crystal; space group; system; functional; result; experiment
Mg3ZnTe4; No. 121; -; HSEsol; "calculated direct band gap 2.91 eV; calculated band-gap energy (incl. SOC) 2.62 eV; ρ 4.23 g/cm³; formation energy ΔEcp relative to the most competing phases 12 meV atom⁻¹"; -
Lu2BrClI4; No. 6; -; r2SCAN+rVV10; CBM effective mass 0.83 m0; -
LuCuSe2; R-3m; -; HSE06 hybrid DFT; frequency of the lowest Γ-point optical mode (negative values denote imaginary frequencies) 60.82 cm^-1; -
MgAl2SiAs4; No. 26; -; r2SCAN meta-GGA; "modulus of rigidity (G) 38 GPa; Young's modulus (Y) 97 GPa"; -
CoZnSb; No. 62; -; r2SCAN meta-GGA; "principal EFG component Vzz at the Co site -1.60 ×10²¹ V/m²; asymmetry parameter of the electric field gradient at Co 0.84; Co NQCC (absolute value) 16.2 MHz; highest zero-field quadrupole resonance frequency of the Co nuclei 3.22 MHz; principal EFG component Vzz at the Zn site -5.58 ×10²¹ V/m²; asymmetry parameter of the electric field gradient at Zn 0.74"; -
cinnabar-type mercury(II) selenide; -; -1.5% (11-20) biaxial strain; MACE-MPA-0+D3(BJ) (machine-learned potential); cell volume per atom 25.9 Å³ per atom; unstrained HgSe (F-43m): volume = 28.07 Å³/atom (diffraction)
TlCl2; No. 88; -; r2SCAN+rVV10; distance between the nearest thallium and chlorine atoms 2.46 Å; -
InGaSTe; No. 46; at p = 4.5 GPa; HISS+SOC; "calculated lowest direct band-gap energy E_dir 0.444 eV; hole effective mass (harmonic mean over directions) 0.210 m0"; -
Rb2CuV2O4(PO4)2; No. 14; -; r2SCAN+U; E_form -2.31 eV per atom; -
CsLiGeF6; P312; -; B3LYP+SOC; calculated band gap Eg 8.62 eV; -
L10 FePd; P4/mmm; (110) surface; r2SCAN meta-GGA; electron work function 4.50 eV; -
C16H12Br2CuN4; No. 2; -; r2SCAN+rVV10; "electron DOS effective mass 19 m0; conduction band effective density of states Nc at room temperature 2e+21 cm^-3; energy difference from the first conduction band to the next with the same spin 0.93 eV; hole density-of-states effective mass 12 m0; effective density of states in the valence band at room temperature 1e+21 cm^-3; VB1–VB2 splitting in the spin channel of the VBM 0.24 eV"; -
TiVMoPt; No. 216; -; r2SCAN meta-GGA; "Curie temp. 321 K; mean-field critical temperature 376 K; Weiss constant θ 376 K; magnon bandwidth W 295 meV"; -
Ti2Ir2PdCuAl2; No. 115; -; r2SCAN meta-GGA; "perceptual lightness L* 74; a* (CIELAB colour) 0.00; CIE b* 9; chroma in the CIE L*a*b* colour space 9"; -
Cr4Si3; No. 148; treated as non-magnetic; r2SCAN meta-GGA; E_form 0.05 eV per atom; -
Hf2SnVO8; No. 35; -; HSE06 hybrid DFT; largest single-site spin moment (m_max) 0.874 Bohr magnetons; -